First-principles data

BaO$_{12}$Sr$_{3}$Ti$_{4}$ in #123 by r2SCAN+U => formation energy -3.4 eV/atom
Ba3(Te2O5)(TeO3)Br2 in Pnma by DFT-r2SCAN => formation energy -2.0 eV/atom
InNi$_{4}$ in #71, ferromagnetic by mBEEF (remark: doubtful: it includes the strain energy of another functional's geometry) => formation energy 0.0 eV/atom
Ag$_{5}$Ba$_{2}$Hg in #63 by r2SCAN+rVV10 => formation energy -0.2 eV/atom
La$_{6}$Zn$_{7}$ in #166 by DFT-r2SCAN => formation energy -0.2 eV/atom
BaO$_{6}$Sr$_{2}$Zn$_{3}$ in #5 by DFT-HSE06 => formation energy -2.1 eV/atom
Ag$_{2}$Au$_{3}$Sn in #65 by DFT-r2SCAN => formation energy 0.0 eV/atom
CeNi in #63 by DFT-r2SCAN => formation energy -0.3 eV/atom [observed: formation enthalpy -60.6 kJ/mol (powder, high-temperature direct synthesis calorimetry)]
PtSiZr in #216 by DFT-r2SCAN => formation energy -1.1 eV/atom
LiNiPO$_{4}$ (lithium nickel phosphate) in #62 by vdW-DF-cx => formation energy -1.9 eV/atom
YPdZnGe2 in I-4m2 by PBEsol+SOC (remark: doubtful: it includes the strain energy of another functional's geometry) => formation energy -0.7 eV/atom
CuLa$_{4}$O$_{7}$ in #12 by DFT-r2SCAN => formation energy -3.2 eV/atom